{"compound": "Na2LiI2Br", "space_group": "Cmc21", "method": "r2SCAN+rVV10", "atomic volume [Å^3/atom]": 30.0}
{"compound": "lithium tungsten oxide", "space_group": "Fd-3m, #227", "method": "r²SCAN", "atomic volume [Å^3/atom]": 10.7, "measured": "Li2WO4 (C2/c): volume 10.36 Å³/atom (diffraction)"}
{"compound": "Pd5InAs", "space_group": "P4/mmm, #123", "method": "r²SCAN", "atomic volume [Å^3/atom]": 16.2}
{"compound": "Na2Ti2Sb2O", "space_group": "I4/mmm, #139", "method": "r²SCAN", "atomic volume [Å^3/atom]": 20.5, "measured": "volume 20.40 Å³/atom (diffraction)"}
{"compound": "Sr2MgTeO6", "space_group": "I4/m, #87", "method": "r²SCAN", "atomic volume [Å^3/atom]": 12.4}
{"compound": "NiSi2P3", "space_group": "Cm", "system": "Cm order", "method": "MACE-MPA-0 (machine-learned potential)", "atomic volume [Å^3/atom]": 17.2}
{"compound": "SmRh2Sn4", "space_group": "Pnma, #62", "method": "r²SCAN", "atomic volume [Å^3/atom]": 21.2}
{"compound": "Li3InAg2At6", "space_group": "P31m, #157", "method": "GGA-PBEsol", "atomic volume [Å^3/atom]": 38.8}
{"compound": "TiNbAl2", "space_group": "P4/mmm, #123", "system": "SL with (m, n) = (2, 2)", "method": "HSE", "atomic volume [Å^3/atom]": 16.3}
{"compound": "TiNbMoSi", "space_group": "P4mm", "method": "GGA-PBEsol", "atomic volume [Å^3/atom]": 15.3}
{"compound": "V2P4S13", "space_group": "P-1, #2", "method": "r2SCAN+rVV10", "atomic volume [Å^3/atom]": 23.3, "measured": "volume 23.14 Å³/atom (diffraction)"}
{"compound": "La3YLu2Se3S3", "space_group": "Cm, #8", "method": "PET-OMAD-S (machine-learned potential)", "atomic volume [Å^3/atom]": 23.3}
{"compound": "bismuth oxide fluoride", "space_group": "R-3m, #166", "method": "rev-vdW-DF2", "atomic volume [Å^3/atom]": 16.0, "measured": "BiOF (P4/nmm): volume 14.57 Å³/atom (diffraction)"}
{"compound": "YPaO4", "space_group": "I4_1/amd, #141", "method": "r²SCAN", "atomic volume [Å^3/atom]": 12.9}
{"compound": "Be2GeSiAs2P2", "space_group": "P1, #1", "method": "HSE", "atomic volume [Å^3/atom]": 18.0}
{"compound": "α-titanium", "space_group": "P6_3/mmc, #194", "method": "GFN1-xTB (tight binding)", "atomic volume [Å^3/atom]": 18.3, "measured": "volume 17.66 Å³/atom (diffraction)"}
{"compound": "Y2Au2SO3", "space_group": "Pm", "method": "GGA-PBEsol", "atomic volume [Å^3/atom]": 17.5}
{"compound": "B2 cobalt aluminide", "space_group": "Pm-3m, #221", "system": "(111) in-plane biaxial strain of +1%", "method": "HSE", "atomic volume [Å^3/atom]": 11.3}
{"compound": "ordered Si0.5Sn0.5", "space_group": "F-43m, #216", "method": "GGA-PBEsol", "atomic volume [Å^3/atom]": 26.9}
{"compound": "Pd3AuSn", "space_group": "C2/c, #15", "method": "GGA-PBEsol", "atomic volume [Å^3/atom]": 16.0}
{"compound": "Li4SnVO6", "space_group": "C2, #5", "method": "r2SCAN+U", "atomic volume [Å^3/atom]": 9.3}
{"compound": "ZrTiSi", "space_group": "I4/mmm, #139", "method": "HSE03", "atomic volume [Å^3/atom]": 17.4}
{"compound": "YScZn10", "space_group": "Pmmm, #47", "method": "r²SCAN", "atomic volume [Å^3/atom]": 16.1}
{"compound": "Ti2RuAl3", "space_group": "P3m1", "method": "r²SCAN", "atomic volume [Å^3/atom]": 15.9}
{"compound": "Li5MgSbTe2", "space_group": "P-3m1", "method": "r2SCAN+rVV10", "atomic volume [Å^3/atom]": 23.3}
{"compound": "EuSn", "space_group": "Cmcm", "method": "r²SCAN", "atomic volume [Å^3/atom]": 32.2}
{"compound": "calcium thiosilicate", "space_group": "Ama2, #40", "method": "PET-OMat-S (machine-learned potential)", "atomic volume [Å^3/atom]": 23.1}
{"compound": "orthorhombic samarium chromite", "method": "r2SCAN0", "atomic volume [Å^3/atom]": 11.2, "measured": "SmCrO3 (Pm-3m): volume 11.50 Å³/atom (diffraction)"}
{"compound": "stannite-type CuMn2InSe4", "space_group": "I-42m, #121", "method": "GGA-PBEsol", "atomic volume [Å^3/atom]": 23.5}
{"compound": "Pd2Pt3Al2", "space_group": "C2/m, #12", "method": "r²SCAN", "atomic volume [Å^3/atom]": 14.9}
{"compound": "Cu4CoBr6F", "space_group": "Cm", "method": "r2SCAN+U", "atomic volume [Å^3/atom]": 24.1}
{"compound": "BaNbP2O8", "space_group": "C2/m, #12", "system": "under uniaxial strain of +1.5% in the [100] direction", "method": "r²SCAN", "atomic volume [Å^3/atom]": 14.8}